{"compound": "Sc2IrAuGa4", "space_group": "Amm2", "method": "DFT-r2SCAN", "colour parameter L*": 77, "CIE a*": 3, "CIELAB b* (+ yellow, − blue)": 2, "CIE 1976 a,b chroma": 4}
{"compound": "As1 Au1 Sb1", "space_group": "P2_13", "method": "DFT-r2SCAN", "Bader partial charge averaged over Au sites [e]": -0.46, "Bader partial charge averaged over Sb sites [e]": 0.54, "Bader partial charge averaged over As sites [e]": -0.08}
{"compound": "Sb(0001) on InTaO4(010) (wolframite structure)", "method": "r²SCAN+rVV10 with HSE06 band edges", "n-SBH [eV]": 2.16}
{"compound": "Ag4 Mg3", "space_group": "I4/mmm", "method": "DFT-r2SCAN", "Ag 4d PDOS per atom integrated over occupied states": 9.9, "occupied Ag 4d band center relative to the Fermi level [eV]": -5.12}
{"compound": "AgSb2", "space_group": "P21/c", "method": "r²SCAN+rVV10", "calculated smallest direct gap [eV]": 0.76, "calculated band gap with SOC [eV]": 0.52}
{"compound": "As4 Au3 Ba4 Cu1", "space_group": "Imm2", "method": "DFT-PBEsol", "ΔE_f [eV/atom]": -0.9}
{"compound": "WC-type hafnium monosulfide", "space_group": "P-6m2", "method": "DFT-PBEsol", "shear modulus G [GPa]": 102, "modulus of elasticity [GPa]": 254}
{"compound": "Ca2MgTeO6", "space_group": "P21/c", "method": "DFT-r2SCAN", "magnitude of the Mg quadrupole coupling constant [MHz]": 0.994, "highest pure quadrupole resonance frequency of magnesium [MHz]": 0.281, "tellurium electric field gradient (V_zz) [×10²¹ V/m²]": -1.01, "(V_xx − V_yy)/V_zz at the Te site": 0.59}
{"compound": "C1 Mo1 V1", "space_group": "P3m1", "system": "(10-10) surface, top layer Mo, then C and, on the other side, top layer V, then C", "method": "DFT-r2SCAN", "mean surface energy γ [J/m²]": 3.41, "directionally averaged mean tensile surface stress f [N/m]": 2.5}
{"compound": "B6 Na2 O11 Zn1", "space_group": "C2/c", "method": "DFT-HSE06", "optical permittivity ε_opt": 2.43, "RI": 1.56, "birefringence": 0.085, "sub-bandgap reflectance": 0.048, "electronic polarisability [Å³ per formula unit]": 16.2}
{"compound": "Ta2ZrSi6", "space_group": "C222", "method": "DFT-PBEsol", "K_0 [GPa]": 178}
{"compound": "In1 S3 Sn1", "space_group": "P-31m", "method": "r²SCAN+rVV10", "shortest Sn–S distance [Å]": 2.42, "shortest In–S distance [Å]": 2.68}
{"compound": "Co1 Fe5 Si2", "space_group": "P-4m2", "method": "DFT-r2SCAN", "DOS at the Fermi level [per eV per atom]": 0.57}
{"compound": "η-manganese(II) nitride", "system": "(001) surface", "method": "DFT-r2SCAN", "surface formation energy [J/m²]": 1.2}
{"compound": "Rh8 Y3 Zn1", "space_group": "R3m", "method": "DFT-r2SCAN", "real relative permittivity (n² − k²) at 633 nm": -12, "imaginary permittivity ε″ at 633 nm": 30}
{"compound": "S2 Se1 Sn6 Te3", "space_group": "C2/m", "method": "r²SCAN+rVV10", "calculated E_gap [eV]": 0.0}
{"compound": "1L-HfSe2/Bi (0001)", "method": "r²SCAN+rVV10 with HSE06 band edges", "remark": "this method failed a lab check: a barrier's change between two contacts, against spectra", "n-SBH [eV]": 0.191, "p-SBH [eV]": 0.946}
{"compound": "La2YBi3", "space_group": "Immm", "method": "r²SCAN+rVV10", "Bader partial charge averaged over La sites [e]": 1.55, "Bader partial charge averaged over Y sites [e]": 1.71, "Bader partial charge averaged over Bi sites [e]": -1.60}
{"compound": "Ag5Au6Ge", "space_group": "Immm", "method": "DFT-r2SCAN", "elastic constant C44 [GPa]": 34.9, "elastic constant C55 [GPa]": 21.9, "elastic constant C66 [GPa]": 35.6}
{"compound": "Sr2Ni2Zn", "space_group": "C2/c", "method": "DFT-r2SCAN", "bare plasma frequency ω_pl [eV]": 3.09, "rms Fermi velocity ⟨v_F²⟩^(1/2) [×10⁵ m/s]": 4.11, "interconnect figure of merit ρλ [×10⁻¹⁶ Ω m²]": 22.2, "smallest intraband plasma frequency [eV]": 2.76, "plasma frequency along the direction where it is highest [eV]": 3.63, "ρλ product along the best axis [×10⁻¹⁶ Ω m²]": 17.0}
{"compound": "CaIn2O4", "space_group": "Pnma", "method": "DFT-r2SCAN", "shortest In–O distance [Å]": 2.12, "shortest Ca–O distance [Å]": 2.43}
{"compound": "Dy1 K1 S2", "space_group": "R-3m", "system": "Zr substituting for Dy, in the growth that favours it most", "method": "r²SCAN+rVV10 with HSE06 band edges", "remark": "further charges may be stable", "defect formation energy at the valence band maximum (q = +1) [eV]": -2.22, "defect formation energy at the valence band maximum (q = 0) [eV]": 0.21, "defect formation energy at the valence band maximum (q = -1) [eV]": 3.56}
{"compound": "beta-silicon nitride", "system": "Hf substituting for Si", "method": "DFT-r2SCAN", "remark": "some electrons of Hf_Si(-2) may be the host's own", "(1-/2-) thermodynamic transition level above the valence band edge [eV]": 4.46}
{"compound": "C14H24Ag2F4O4S4", "space_group": "P-1", "method": "r²SCAN+rVV10", "K_0 [GPa]": 16}
{"compound": "Ca3 Rh8 Sc1", "space_group": "R3m", "method": "DFT-r2SCAN", "shear modulus G [GPa]": 55.2, "modulus of elasticity [GPa]": 147, "Poisson's ratio σ": 0.33, "mass density [g/cm3]": 7.95, "bulk modulus [GPa]": 149, "universal anisotropy index (5G_V/G_R + K_V/K_R − 6)": 0.31}
{"compound": "B2 Pd6 Sn1", "space_group": "C2/m", "method": "DFT-r2SCAN", "bare conduction-electron plasma energy E_p [eV]": 5.90, "lowest principal unscreened plasma frequency [eV]": 5.13, "negative of the ratio of the real to the imaginary part of the permittivity at 633 nm": 0.22, "solar absorptivity of the opaque material [%]": 38, "visible transmittance T_vis at a film thickness of 10 nm [%]": 32, "spectral extent of optical hyperbolicity [eV]": 0.00}
{"compound": "Co2 La5", "space_group": "C2/c", "system": "(001) surface, top layer Co, then La", "method": "DFT-r2SCAN", "average surface stress (f_xx + f_yy)/2 (positive in tension) [N/m]": 0.9}
{"compound": "MgS2O7 (magnesium pyrosulfate)", "space_group": "P-1", "method": "a hybrid's calculation of manganese's light (HSE06 ΔSCF on r²SCAN+U's structure, scaled to measurement)", "E_em(Mn²⁺) [eV]": 2.028}
{"compound": "GaSb (100) covered by Ru2Si", "method": "r²SCAN with HSE06 band edges", "remark": "this method failed a lab check: a barrier's change between two contacts on one III–V crystal; this method failed a lab check: a barrier's change between two nitrides or other such compounds on Si or Ge", "n-SBH [eV]": 0.383, "p-SBH [eV]": 0.155}
{"compound": "film of YB4 (110) on CdCl2 (0001)", "method": "r²SCAN+rVV10", "minimum interfacial distance [Å]": 2.75, "interface dipole potential [eV]": -1.21}
{"compound": "Al3 Ba3 N5", "space_group": "P-1", "system": "(10-1) surface", "method": "DFT-r2SCAN", "surface formation energy [J/m²]": 0.5}
{"compound": "3R-WS2", "space_group": "R3m", "system": "sheet, 1 layer", "method": "PET-MAD-S 1.6+D3(BJ) (machine-learned potential)", "ΔE_f [eV/atom]": -0.9}